Simulation summary

| crystal | symmetry | theory | result | lab value |
|---|---|---|---|---|
| hexagonal YbCd2 intermetallic | P63/mmc | r2SCAN | reflectance (λ = 450 nm) 67 %; reflectance (λ = 550 nm) 70 %; reflectance (λ = 633 nm) 72 %; reflectance (λ = 650 nm) 72 % | - |
| MgCr2O4 | Cmcm | vdW-DF3-opt2 | elastic modulus C33 372 GPa; elastic modulus C44 121 GPa; elastic modulus C66 124 GPa | - |
| YTa2Ga4 | I4/mmm | r2SCAN | gallium electric field gradient (Vzz) -8.09 ×10²¹ V/m²; quadrupole asymmetry parameter for gallium 0.08; size of the Ga NMR quadrupolar coupling CQ 33.5 MHz; highest ν_NQR(Ga) 16.8 MHz | - |
| V5Ge3 | I4/mcm | PBE | volume 14 Å^3/atom | V5Ge3 (P63/mcm): volume = 14.23 Å³/atom (diffraction) |